Calculated properties

| Crystal | Symmetry | System | Functional | Remark | Result | experimental value |
|---|---|---|---|---|---|---|
| half-Heusler ZrPtSn | - | ε_[001] = +1.5%, uniaxial | PBEsol on HSE06 bands + SOC | - | 300 K electron mobility averaged over x, y and z 92.37 cm²/(V s); μe along the stress axis at 300 K 97.49 cm²/(V s); mean transverse electron mobility (⊥ to the loading axis, 300 K) 89.81 cm²/(V s); 300 K hole mobility μp, avg. over crystal directions 153.0 cm²/(V s); hole mobility parallel to the applied stress at 300 K 139.0 cm²/(V s); μp (⊥ stress, avg., 300 K) 160.0 cm²/(V s) | - |
| Cu₃P₂O₈ | R3 | As incorporated on the P sublattice (As_{P}) (site 1 of 2), substituted fraction x = 1/4 | PBEsol+DMFT | not the ground state | max. long-lived d moment (PM state) 0.912 Bohr magnetons; instantaneous d-shell moment (maximum over sites) 0.961 Bohr magnetons | - |
| MoCrSi₄ | C2/m | - | r2SCAN | - | B0 215 GPa | - |
| ScZr₂Co₃ | P3̄m1 | - | r2SCAN | - | nearest-neighbour Zr–Co distance 2.72 Å; nearest-neighbour Sc–Co distance 2.73 Å | - |
| cubic AlAs(100) covered by tetragonal In₂S₃(001) | - | - | r2SCAN+rVV10 with HSE06 band edges | - | VBM of In₂S₃ relative to AlAs -0.20 eV; CBM of In₂S₃ relative to AlAs -0.25 eV | - |
| LiGaO₂ | Pna2₁ | at the r²SCAN equilibrium geometry | r2SCAN with independent particles and G0W0's gap, where absorption reaches 1 per μm | - | calculated Eg,opt 6.22 eV | optical gap = 5.6 eV (at an unstated temperature, on a sample made by ion exchange) |
| BaMn(SO₄)₂ | C2/m | - | r2SCAN+U | - | electron occupation of the 5p subshell per barium atom 6.0; occupied Ba 5p band center relative to the valence band maximum -11.55 eV; electron occupation of the 3d subshell per manganese atom 5.1; occupied Mn 3d band center relative to the valence band maximum -1.80 eV; electron occupation of the 3p subshell per sulfur atom 1.2; occupied S 3p band center relative to the valence band maximum -7.17 eV | - |
| Ba₂TiSnO₆ | Fm3̄m | Al incorporated on the Sn sublattice (Al_{Sn}) | HSE06 | - | (2+/+) double donor level above the valence band 0.28 eV; (2+/+) double donor level below the conduction band 4.20 eV; (+/-) transition level above the valence band 1.04 eV; (+/-) transition level below the conduction band 3.45 eV | - |
| C4H8BNaO4 | C2/c | - | r2SCAN+rVV10 | - | volume 8.6 A^3/atom | volume = 9.01 Å³/atom (113 K, diffraction) |
| HgZrTeO₆ | P3̄1c | - | r2SCAN | - | electron band mass 0.37 mₑ | - |
| C4H12Cl2PdS2 | P21/c | - | r2SCAN+rVV10 | - | volume 11.2 A^3/atom | volume = 11.42 Å³/atom (98 K, diffraction) |
| Mg₄O | R3̄m | (0001) slab | r2SCAN | - | work function Φ 4.01 eV | - |
| P63/mmc VP(10-10) on I-4 Cu2ZnGeTe4(001) | - | - | r2SCAN+rVV10 | this method failed a lab check: work of separation | W_sep 1.07 J m⁻² | - |
| NiTi₂O₅ | Cmcm | absolute temperature 600 K | r2SCAN+U | - | median mean free path of heat carriers 24 nm; median velocity of the phonons responsible for heat conduction 3.8 km s⁻¹; thermal-conductivity-weighted median phonon lifetime 4.4 ps | - |
| Pbca PdSe2(001) on I4/mmm BaO2(001) | - | - | r2SCAN+rVV10 | - | W_sep 0.40 J m⁻²; shortest nearest-neighbour distance across the interface 2.92 Å; interfacial dipole shift 0.59 eV | - |
| Ba₂PtNpO₆ | C2/m | - | r2SCAN | - | energy separation to the next valence band of the same spin 0.29 eV | - |